At the Boltzmann equation in r²SCAN+U level, delafossite cuprous chromite (remark: without scattering by spins) shows a ratio of the best direction's lattice thermal conductivity to the worst's at 300 K by the Boltzmann equation in r2SCAN+U of 1.18, a lattice thermal conductivity in its worst direction at 300 K by the Boltzmann equation in r2SCAN+U of 62.26 W/(m K) and a mean lattice thermal conductivity in r2SCAN+U at 300 K of 65.96 W/(m K). Experiment gives CuCrO2 (R-3m) a thermal conductivity of 5.5 W/(m K) (polycrystal, 300 K).
At the Boltzmann equation in r²SCAN+U level, LiV(HAsO4)(AsO4) in Pc (remark: without scattering by spins) shows a ratio of the best direction's lattice thermal conductivity to the worst's at 300 K by the Boltzmann equation in r2SCAN+U of 1.37, a lattice thermal conductivity in its worst direction at 300 K by the Boltzmann equation in r2SCAN+U of 2.44 W/(m K) and a mean lattice thermal conductivity in r2SCAN+U at 300 K of 2.79 W/(m K).
According to Boltzmann equation in r²SCAN+U, O4SiV2 in Pmma, No. 51 (remark: without scattering by spins) has a ratio of the best direction's lattice thermal conductivity to the worst's at 300 K by the Boltzmann equation in r2SCAN+U of 2.11, a lattice thermal conductivity in its worst direction at 300 K by the Boltzmann equation in r2SCAN+U of 18.13 W/(m K) and a mean lattice thermal conductivity in r2SCAN+U at 300 K of 28.4 W/(m K).
At the Boltzmann equation in r²SCAN+U level, Cu8O23Sr16 in P-1, No. 2 (remark: without scattering by spins) shows a ratio of the best direction's lattice thermal conductivity to the worst's at 300 K by the Boltzmann equation in r2SCAN+U of 1.21, a lattice thermal conductivity in its worst direction at 300 K by the Boltzmann equation in r2SCAN+U of 4.64 W/(m K) and a mean lattice thermal conductivity in r2SCAN+U at 300 K of 5.22 W/(m K).